Calculated properties

Within rVV10, CTe2 (space group R-3c) is found to have a calculated bandgap of 0.75 eV.
Within B3LYP, chalcopyrite ZnSiAs2 (space group I-42d) is found to have a calculated bandgap of 2.28 eV. Experiment gives ZnSiAs2 (I-42d) a band gap of 1.7 eV (chalcopyrite, 298 K).
C$_{14}$H$_{10}$Br$_2$ (space group P2$_1$/c, No. 14) (at 1.5 GPa) was studied in HLE17, where its calculated bandgap equals 3.70 eV.
Within rVV10, TiSHI (space group R3m) is found to have a calculated bandgap of 0.70 eV.
chalcopyrite AlAgS$_2$ was studied in HSE06 hybrid DFT, where its calculated bandgap equals 3.18 eV. In experiments on AlAgS2 (I-42d), the band gap is 3.19 eV (the energy of the direct band-edge exciton, at 300 K, by thermoreflectance spectroscopy, on a single crystal).
Within DFT-LDA, Co2AgSi2 (space group P4/mbm) is found to have a calculated bandgap of 0.00 eV.
Au2AsPO8 (space group C2) (+1.2% uniaxial strain along [010]) was studied in DD-RSH-CAM, where its calculated bandgap equals 5.39 eV.
CaHF (space group Pmc2$_1$, No. 26) was studied in HSE06 hybrid DFT, where its calculated bandgap equals 5.77 eV.